First-principles data

Q: What does PBEsol give for TaNbVN3 (Amm2)?
A: The DOS within ~0.2 eV of E_F is 0.146 states/eV per atom, the G_VRH is 240.9 GPa, the VRH-averaged elastic modulus E is 585.8 GPa, the Hill-averaged Poisson ratio is 0.216, the longitudinal wave velocity of the polycrystalline aggregate is 8.066 km s⁻¹ and the S-wave velocity of the polycrystalline material is 4.857 km s⁻¹.

Task: estimate the r2SCAN result for Mn2Nb20O17 (I4/mmm, tetragonal).
Answer: mass per unit volume 7.25 g/cm3, formation energy ΔE_cp relative to the most competing phases 45 meV per atom, cohesive energy (E_coh) 6.59 eV/atom and N(E_F) 0.44 per eV per atom

Q: What does r2SCAN+D3(BJ) give for TiSn3S6Te2 (P3m1, trigonal)?
A: The mean atomic volume is 24 Å^3/atom.

In the lab, ZrO2 (monoclinic, P21/c) shows a smallest direct gap of 5.3 eV (electron energy loss spectroscopy).
Q: What does HSE06 give for ZrO2 (P21/m)?
A: The calculated minimum vertical gap between the valence and conduction bands is 5.72 eV.

Q: What does r2SCAN+rVV10 give for a Fm-3m TmN(100)/P63mc ZnO(10-10) stack?
A: The work of separation W_sep is 1.70 J/m2, the shortest nearest-neighbour distance across the interface is 2.05 Å and the interfacial dipole is -1.11 eV.

Task: estimate the r2SCAN+rVV10 result for Bi2AlSe2BrCl4 (P-1, triclinic).
Answer: m*_h,b 0.58 m₀ and valence-band hole effective mass at an angle of 12° to the reciprocal axis a* 0.74 m₀

Q: What does r2SCAN+rVV10 give for the (10-12) surface of La3P2Te (P-3m1) (ending in La over LaP2Te)?
A: The shift of the outer La atoms toward the vacuum, relative to the slab midplane is -0.14 Å.

Q: What does r2SCAN+rVV10 shifted to the HSE06 gap give for CdZnTeSe (R3m, rhombohedral)?
A: The calculated absorption onset relative to the band gap is 0.04 eV, the direct absorption onset at α = 10 μm⁻¹ is 3.01 eV, the direct contribution to the absorption coefficient at 589 nm is 3.7 per μm and the η_max of an ideal 0.5 μm thick solar cell (direct transitions only) is 22.3 %.

Q: What does r2SCAN+rVV10 shifted to the HSE06 gap give for BaAu2SiSe4 (I222, orthorhombic)?
A: The calculated absorption onset relative to the band gap is 1.15 eV, the direct absorption onset at α = 10 μm⁻¹ is 3.06 eV, the direct contribution to the absorption coefficient at 589 nm is 0.42 per μm and the η_max of an ideal 0.5 μm thick solar cell (direct transitions only) is 11.5 %.

Q: What does r2SCAN give for Zr2VAl3 (P63/mmc, hexagonal)?
A: The net magnetization is 0.0 μ_B/atom.

Task: estimate the optB88-vdW result for In3AlP4 (R3m).
Answer: mean atomic volume 25 Å^3/atom

Task: estimate the vdW-DF2 result for SrPt3P (P4mm, tetragonal).
Answer: formation energy -0.9 eV/atom

Task: estimate the HSE06 result for BaCoP2O7 (P-1).
Answer: size of the largest magnetic moment inside any cobalt atomic sphere 2.60 Bohr magnetons

Task: estimate the HSE06 result for Ca4Zn2N2BiSb (P4/mmm, tetragonal) (P4/mmm ordering, 0% unlike pairs) (remark: doubtful: it includes the strain energy of another functional's geometry).
Answer: energy relative to the I4/mmm ordering -1.634 meV per atom

Task: estimate the v2-sregTM result for Ti5Pt (Cmmm, orthorhombic) (uniaxial strain ∥ [010]: +1%).
Answer: DOS within ~0.2 eV of E_F 1.217 states/eV per atom

Q: What does r2SCAN give for YAg(SO4)2 (R-3, rhombohedral)?
A: The formation energy is -1.9 eV/atom.

Q: What does r2SCAN give for the (100) facet of LaCu2In (Fm-3m, cubic) (top layer 2 Cu, then LaIn)?
A: The work function is 3.7 eV.

Q: What does r2SCAN with HSE06 band edges give for F_O in Y3CuO6 (P-1, triclinic) (2i, frac. coords. 0.48 0.74 0.98, atomic μ fixed by the host's decomposition phases) (remark: further charges may be stable)?
A: The defect formation enthalpy with the Fermi energy at midgap is 0.01 eV.

Task: estimate the r2SCAN with HSE06 band edges result for Y_Ca in cotunnite-type calcium hydride.
Answer: no. of unpaired e⁻ (charge +1) 0.00 and no. of unpaired e⁻ (charge 0) 1

Task: estimate the r2SCAN+rVV10 with HSE06 band edges result for P-4m2 HgCdTe2(100) [zincblende (110)] on P3121 BaZnO2(10-10).
Answer: valence band offset ΔE_v (positive if lower in the substrate) 1.61 eV and conduction band offset ΔE_c (positive if lower in the substrate) -1.94 eV

Task: estimate the r2SCAN+rVV10 result for PN3H6F2 (R32, rhombohedral).
Answer: net magnetization 0.0 μ_B/atom

Task: estimate the r2SCAN + spin-orbit coupling result for holes in SrYSi4N7 (P63mc).
Answer: peak relaxation-time-normalized power factor at 300 K 18 ×10¹⁰ W/(m K² s), peak relaxation-time-normalized power factor at 600 K 29 ×10¹⁰ W/(m K² s) and peak relaxation-time-normalized power factor at 900 K 36 ×10¹⁰ W/(m K² s)

Q: What does r2SCAN+rVV10 give for KAuTe (Pmma, orthorhombic)?
A: The m_e*[100] is 0.25 m₀, the conduction-band effective mass along c is 0.92 m₀ and the electron effective mass along the b axis is 1.1 m₀.

Q: What does r2SCAN give for Na2NpTaN4 (P2/m, monoclinic)?
A: The number of electrons in occupied 2p states per N atom is 4.0 and the VBM-referenced center of mass of the occupied N 2p partial DOS is -3.30 eV.

Task: estimate the r2SCAN+U result for KCu2InF8 (I422, tetragonal).
Answer: net magnetization 0.0 μ_B/atom

Q: What does r2SCAN+rVV10 give for an I-4 ZnAl2Se4(100)/F-43m GaP(100) stack?
A: The work of separation W_sep is 0.66 J/m2, the shortest nearest-neighbour distance across the interface is 2.51 Å and the interfacial dipole is 0.23 eV.

Q: What does rev-vdW-DF2 give for HgSn2Zn3O6 (P4mm, tetragonal)?
A: The formation energy is -1.0 eV/atom.

Q: What does r2SCAN give for CsKH2 (R3m, rhombohedral) (constrained to the RbKH2 lattice)?
A: The lowest ω_opt(Γ) (< 0 if imaginary) is 67.32 cm-1, the average electronic part of the relative permittivity is 2.932, the long-wavelength refractive index n_∞ averaged over polarisation directions is 1.712 and the birefringence (n_e − n_o) is 0.023.

Task: estimate the the RPA on a second structure type (on r2SCAN's orbitals) result for CsCdAs (P4/nmm).
Answer: RPA relative energy of the half-Heusler phase 534 meV per atom

Task: estimate the r2SCAN result for FeV2N3 (P-6m2, hexagonal).
Answer: mass per unit volume 6.53 g/cm3, formation energy ΔE_cp relative to the most competing phases 57 meV per atom, cohesive energy (E_coh) 5.62 eV/atom and N(E_F) 0.18 per eV per atom

Q: What does r2SCAN give for AgPd2S3 (P-3m1)?
A: The mean force-constant self-term for Ag is 43 N/m, the mean force-constant self-term for Pd is 225 N/m and the mean force-constant self-term for S is 142 N/m.

Q: What does r2SCAN give for Mn2AsP (P-6m2, hexagonal)?
A: The modulus of elasticity in shear is 54.2 GPa, the modulus of elasticity is 131 GPa, the Poisson's ratio is 0.21, the mass per unit volume is 5.74 g/cm3, the B is 73.5 GPa and the universal anisotropy factor A_U is 0.31.